compound & space group & measured & method & result \\
\hline
cadmium diphosphide (CdP2) & I4$_{1}$22, No. 98 & CdP2 (P43212): heat capacity 68.19 J/(mol K) (300 K) & r2SCAN & isochoric heat capacity (50 K) 20.1 J/(mol K); isochoric heat capacity (100 K) 37.8 J/(mol K); isochoric heat capacity (200 K) 57.9 J/(mol K); isochoric heat capacity (298 K) 66.0 J/(mol K); isochoric heat capacity (600 K) 72.3 J/(mol K); isochoric heat capacity (1000 K) 73.8 J/(mol K) \\
wurtz-stannite MgCu$_{2}$SiS$_{4}$ & - & volume 18.83 Å³/atom (293 K, diffraction), density 3.392 g/cm³ (orthorhombic, from X-ray cell) & r2SCAN & volume at 300 K 18.85 Å³/atom; density at 300 K 3.39 g/cm³; static bulk modulus 80 GPa; bulk modulus at 0 K 78 GPa; bulk modulus at 300 K 76 GPa; heat capacity at constant pressure at 300 K 176.0 J/(mol K) \\